Simulation summary

Within r2SCAN, Co₃Mn₂Ge (P3̄m1) is found to have a nearest neighbours (Co–Ge) of 2.45 Å and a nearest neighbours (Mn–Co) of 2.45 Å.
Ti₃GeO₈ (Amm2) was studied in r2SCAN, of the electrons alone, at long wavelengths, where its birefringence equals 0.222 and its refractive index equals 2.463.
Within r2SCAN+rVV10 with HSE06 band edges, a zircon-type GdVO₄(110)/hexagonal GaN(101̄0) heterostructure (remark: 4f levels left out) is found to have a valence offset (film less substrate) of -2.62 eV and a conduction offset (film less substrate) of -1.36 eV.
V₂GaYO₈ (I4̄) was studied in SevenNet-0 (machine-learned potential), where its lowest optical phonon at the zone centre (negative if imaginary) equals -79.31 cm⁻¹.
Ca3Sc2Si3O12 (Ia-3d) was studied in r2SCAN, where its quadrupole coupling size (O) equals 3.58 MHz and its highest NQR line (O) equals 1.06 MHz.
FeNa₅O₄ (Pbca) was studied in r2SCAN+U, where its net moment equals 0.00 μB/atom.
Ibam SiS2(100) on Cmcm MgTi2O5(001) was studied in r2SCAN+rVV10, where its work of separation equals 0.18 J/m², its shortest distance across equals 2.80 Å and its interface dipole equals -0.27 eV.
Within r2SCAN with HSE06 band edges, a substitutional fluorine impurity at the oxygen site in Zr₃Ba₄O₁₀ (I4/mmm) (lattice site 4e (0, 0, 0.21), growth environment where the defect forms most readily) (remark: further charges may be stable) is found to have a formation energy with Fermi level in mid gap of -1.31 eV.
P-type conduction in AlAgSeS (I2₁2₁2₁) was studied in r2SCAN + SOC, where its Seebeck coefficient at 600 K (doping 1e+18 per cm³) equals 763 μV/K, its Seebeck coefficient at 600 K (doping 1e+19 per cm³) equals 565 μV/K, its Seebeck coefficient at 600 K (doping 1e+20 per cm³) equals 369 μV/K and its Seebeck coefficient at 600 K (doping 1e+21 per cm³) equals 185 μV/K.
C6H13Cl2NO5 (P21) was studied in r2SCAN+rVV10, where its energy above hull equals 214 meV/atom, its cohesive energy equals 4.20 eV/atom and its density equals 1.68 g/cm³.
Within PBEsol, ZnIn₂Se₄ (zinc indium selenide) (P4̄2m) is found to have a bulk modulus of 39 GPa.
InPS₄ (I222) was studied in HSE06+D3 (remark: doubtful: it relaxed to a cell whose proportions differ from the given one's by over 8%), where its volume equals 27.2 Å³/atom. Experiment gives InPS4 (I-4) a volume of 23.87 Å³/atom (diffraction).
HfMgY₂O₆ (R3) was studied in r2SCAN, where its distance to the next valence band equals 0.00 eV.
Bi₂AuPtSr (P2₁/m) was studied in r2SCAN+rVV10, where its plasma frequency equals 3.51 eV, its rms Fermi velocity equals 5.73 ×10⁵ m/s, its resistivity times mean free path equals 24.4 ×10⁻¹⁶ Ω m², its lowest plasma frequency equals 2.22 eV, its highest plasma frequency equals 4.11 eV and its resistivity times mean free path along best axis equals 18.0 ×10⁻¹⁶ Ω m².
P-type conduction in Sn₂MgLa (I4̄2m) was studied in HSE06 + SOC, where its highest power factor over relaxation time (300 K) equals 1.6 ×10¹⁰ W/(m K² s), its highest power factor over relaxation time (600 K) equals 4.6 ×10¹⁰ W/(m K² s) and its highest power factor over relaxation time (900 K) equals 6.6 ×10¹⁰ W/(m K² s).
Within Stillinger-Weber (force field), Cd5S3Te2 (R3m) is found to have a lowest optical phonon at the zone centre (negative if imaginary) of 38.70 cm⁻¹.
Be₂Cd₃Se₃Te₂ (R3m) (pressure: 4 GPa) was studied in SOGGA, where its volume equals 19.6 Å³/atom.
Co₂NbSc (P4/mmm) was studied in r2SCAN + SOC, where its magnetic anisotropy constant equals -0.21 MJ/m³, its magnetic anisotropy energy equals -0.039 meV per magnetic atom and its spin magnetisation equals 0.41 T.
CaP (calcium monophosphide) (P6̄m2) was studied in r2SCAN, where its elastic constant (C11) equals 112 GPa, its elastic constant (C12) equals 46.7 GPa, its elastic constant (C13) equals 13.4 GPa, its elastic constant (C33) equals 112 GPa and its elastic constant (C44) equals 28.6 GPa.
CaAg2GeSe4 (P-42m) was studied in HSE06, where its calculated least direct gap equals 1.30 eV and its calculated band gap with spin-orbit coupling equals 1.20 eV.
Pm-3m NdHg(100) on Ima2 Ba2In2O5(100) was studied in r2SCAN+rVV10, where its shortest distance across equals 2.12 Å and its interface dipole equals -0.0854 eV.
Within r2SCAN+rVV10, the (21-30) surface of YInO3 (P63cm) is found to have a surface energy of 1.36 J/m2.
PtCaP₂ (P2/m) was studied in r2SCAN, where its plasma frequency equals 2.15 eV, its rms Fermi velocity equals 6.52 ×10⁵ m/s, its resistivity times mean free path equals 73.2 ×10⁻¹⁶ Ω m², its lowest plasma frequency equals 1.39 eV, its highest plasma frequency equals 2.47 eV and its resistivity times mean free path along best axis equals 57.3 ×10⁻¹⁶ Ω m².
ZnAgPt₂ (P4/mmm) (pressure: 6 GPa) was studied in LDA (VWN) (remark: doubtful), where its mean Fermi velocity equals 9.280 10⁵ m/s.
triple perovskite barium cobalt tantalate (evaluated at temperature T = 300 K) was studied in r2SCAN+U, where its lattice thermal conductivity equals 5.5 W/(m K), its isotopically pure lattice thermal conductivity equals 5.5 W/(m K), its lattice thermal conductivity in 100 nm grains equals 4.0 W/(m K), its lattice thermal diffusivity equals 2.2 mm²/s, its isochoric heat capacity equals 2.47 MJ/(m³ K) and its heat capacity weighted anharmonic linewidth percent of frequency equals 1.7.
ZnInGa4 (C2/m) was studied in r2SCAN, where its colour CIELAB (L*) equals 94, its colour CIELAB (a*) equals 0.00, its colour CIELAB (b*) equals 0.00 and its colour CIELAB (C*) equals 0.00.
Within r2SCAN with HSE06 band edges, a strontium vacancy defect in Ga₂Sr₃P₄ (C2/c) (at (0.12, 0.37, 0.54), Wyckoff 8f, defect E_form minimized over allowed chemical potentials) (remark: further charges may be stable) is found to have a formation energy with Fermi level in mid gap of 1.04 eV.
TaFe6Zn (P4/mmm) was studied in PBEsol+DMFT, where its largest lasting moment of a d shell in the paramagnet equals 1.525 μB and its largest instantaneous moment of a d shell equals 2.178 μB.
Within r2SCAN+U, Ru₂CoBa₃O₉ (Cmcm) is found to have a rms displacement at 298 K (Ru, a) of 0.060 Å, a rms displacement at 298 K (Ru, b) of 0.061 Å, a rms displacement at 298 K (Ru, c) of 0.061 Å, a rms displacement at 298 K (O, a) of 0.091 Å, a rms displacement at 298 K (O, b) of 0.089 Å and a rms displacement at 298 K (O, c) of 0.090 Å.
A nanosheet of ordered GeS₀.₂₅Se₀.₅Te₀.₂₅ (Pm) (number of layers: 2) was studied in r2SCAN+rVV10, where its cleavage energy equals 0.49 J/m2.
KICl (Cm) was studied in HISS, where its calculated band gap equals 3.47 eV.
SnAlLa₂ (Amm2) was studied in r2SCAN, where its colour CIELAB (L*) equals 75, its colour CIELAB (a*) equals -3, its colour CIELAB (b*) equals 0.00 and its colour CIELAB (C*) equals 3.